{"compound": "tricalcium diborate (Ca₃(BO₃)₂)", "space_group": "P1̄", "method": "HSE", "calculated E_gap [eV]": 5.84}
{"compound": "W2Mn3Fe", "space_group": "P63/mmc", "method": "r²SCAN", "calculated E_gap [eV]": 0.00}
{"compound": "Ag₃NpO₄ (silver neptunium oxide)", "space_group": "Fmmm", "method": "HSE", "remark": "doubtful", "calculated E_gap [eV]": 1.17}
{"compound": "CaPd₂P₂ (calcium palladium phosphide)", "space_group": "P4/nmm", "method": "HSE", "calculated E_gap [eV]": 0.00, "experiment": "CaPd2P2 (ThCr2Si2 type, I4/mmm): band gap = 0 eV (a metal, no gap)"}
{"compound": "BaGa₃Si (barium gallium silicide)", "space_group": "I4mm", "method": "GGA-PBEsol", "calculated E_gap [eV]": 0.00}
{"compound": "Ca₃AsBr₂Cl", "space_group": "P4/mmm", "method": "HSE", "calculated E_gap [eV]": 2.51}
{"compound": "double perovskite Cs₂NaInBr₆", "method": "HSEsol", "calculated E_gap [eV]": 3.11}
{"compound": "Cu₆MnWSe₈ (copper manganese tungsten selenide)", "space_group": "P4̄m2", "method": "r²SCAN", "calculated E_gap [eV]": 0.00}
{"compound": "V2ZnN", "space_group": "R-3m", "system": "(11-20) surface, 8.6 Å film", "method": "optB88-vdW", "calculated E_gap [eV]": 0.00}
{"compound": "2,4,6-trichloro-1,3,5-triazine (C₃N₃Cl₃)", "space_group": "C2/c", "method": "GW (G0W0 from r2SCAN)", "calculated E_gap [eV]": 6.64}
{"compound": "Pb₆(BAs₄O₁₆)(AsO₄)", "space_group": "P4̄", "method": "HSE", "calculated E_gap [eV]": 4.46}
{"compound": "CaCdCu₄O₆ (calcium cadmium copper oxide)", "space_group": "Pmm2", "method": "PBEsol+DMFT", "calculated E_gap [eV]": 1.75}
{"compound": "RbGdTe4", "space_group": "P4/nbm", "system": "(100) surface, 6.8 Å film", "method": "HSEsol", "calculated E_gap [eV]": 1.53}
{"compound": "ordered GeSe₀.₇₅S₀.₂₅", "space_group": "P1̄", "method": "HSE", "calculated E_gap [eV]": 1.45, "experiment": "GeSe0.75S0.25 (alloy, Pnma): band gap = 1.27 eV (nanostructure, diffuse reflectance)"}
{"compound": "BaSrYVO₆", "space_group": "I4̄", "system": "keeping the BaSrYTaO₆ lattice", "method": "LAK", "calculated E_gap [eV]": 1.90}
{"compound": "boron diselenide (BSe₂)", "space_group": "P2₁/c", "method": "HSE", "calculated E_gap [eV]": 2.61}
{"compound": "CsNaPbO₃ (cesium sodium lead oxide)", "space_group": "Cmcm", "method": "HSE", "calculated E_gap [eV]": 2.44}
{"compound": "Sr2La3ScSn2O12", "space_group": "R3", "method": "GGA-PBEsol", "calculated E_gap [eV]": 3.87}
{"compound": "C₁₉H₁₇NaO₁₉Zn₃", "space_group": "P1", "method": "HSE", "calculated E_gap [eV]": 4.73}
{"compound": "SrAuSb (strontium gold antimonide)", "space_group": "P6̄m2", "system": "uniaxial [112̄0] strain of -0.8%", "method": "PBEsol+D3(BJ)", "calculated E_gap [eV]": 0.00}
{"compound": "intermetallic BaCaNi", "space_group": "P2₁/m", "system": "uniaxial [100] strain of -2%", "method": "GAM", "calculated E_gap [eV]": 0.00}
{"compound": "Cu₂BiSbS₂Cl₄", "space_group": "Amm2", "method": "DD-r2SCANH", "calculated E_gap [eV]": 1.24}
{"compound": "CeIrGe₃ (cerium iridium germanide)", "space_group": "I4mm", "method": "MS1", "calculated E_gap [eV]": 0.00, "experiment": "band gap = 0 eV (BaNiSn3 type, a metal, no gap)"}
{"compound": "Mg5FeCl12", "space_group": "C2/m", "method": "HSE", "calculated E_gap [eV]": 3.76}